First-principles data

| compound | symmetry | case | experiment | functional | mean atomic volume [Å³ per atom] |
|---|---|---|---|---|---|
| thulium(III) phosphate | I4_1/amd | - | volume 11.62 Å³/atom (diffraction) | PBE | 11.8 |
| BaHfP2 | R-3m | - | - | HSE06 | 24.5 |
| C14H8CuN6O2 | P-1 | at 3 GPa | C14H8CuN6O2 (P-1) at ambient pressure: volume 10.46 Å³/atom (100 K, diffraction) | rVV10 | 9.1 |
| SrAg2SnS3Se | P2 | - | - | PBEsol | 23.8 |
| CsTl2Cu2F7 | Immm | - | - | r²SCAN | 16.3 |
| WMoNiRu | Pmmm | - | - | r²SCAN | 13.8 |
| RbNaZnSe2 | I-4m2 | - | - | PBEsol+D3 | 25.9 |
| AcSbS3 | P2_1/m | - | - | r2SCAN+rVV10 | 25.8 |
| Zr3N2O3 | Cmcm | - | - | r²SCAN | 14.3 |
| GaGeBr | Cmcm | - | - | HSEsol | 27.3 |
| Zn2GaO3(NO3) | P21/c | - | - | r2SCAN+rVV10 | 11.4 |
| Si4CSn2Ge | P1 | 33% unlike-species pairs, Cm ordering | - | PBEsol | 20.2 |
| Sn3Se2Cl2 | C2/m | - | - | r2SCAN+rVV10 | 28.4 |
| BaSrCdAsP | Cmc2_1 | - | - | r2SCAN+rVV10 | 29.2 |
| Ba3MgUS6 | R-3c | - | - | r2SCAN+rVV10 | 26.1 |
| YPdPtIn | P-3m1 | - | - | r²SCAN | 20.2 |
| BaNiIn4 | Pmma | - | - | r²SCAN | 25.6 |
| CuAg4 | C2/m | - | - | r²SCAN | 16.1 |
| AgV2O6 | P-1 | - | - | HSE06 | 14.0 |
| Mg2GaSn3 | P4/mmm | - | - | r²SCAN | 23.4 |
| Mg2CdCuS4 | R3m | - | - | PBEsol | 17.1 |
| Ca4AgSnN2 | Amm2 | ε_[001] = +1.2%, uniaxial | - | r²SCAN | 21.5 |
| CuGa3Bi2Te2 | P-4m2 | - | - | r²SCAN | 29.7 |
| cubic BaTiO3 | Pm-3m | - | volume 12.87 Å³/atom (diffraction) | PBEsol | 12.5 |
| ScZr3B8 | P6/mmm | - | - | r²SCAN | 10.2 |
| PoGa2S4 | I4/m | under biaxial strain of +3.6% in the (001) plane | - | r2SCAN+rVV10 | 25.3 |
| AgPdGaO4 | Imma | - | - | r²SCAN | 11.9 |
| Ag2SnGeSe4 | Pmn21 | - | - | r2SCAN+rVV10 | 26.1 |
| CsErTe2 | P6_3/mmc | - | - | HSEsol | 37.3 |
| CdMg2OTe2 | C222 | - | - | HSE06 | 22.7 |
| titanium(II) oxide | P-6m2 | - | TiO (Fm-3m): volume 9.11 Å³/atom (diffraction) | GFN1-xTB (tight binding) | 10.3 |
| C16H19BrO2S | P-1 | - | - | r2SCAN+rVV10 | 9.4 |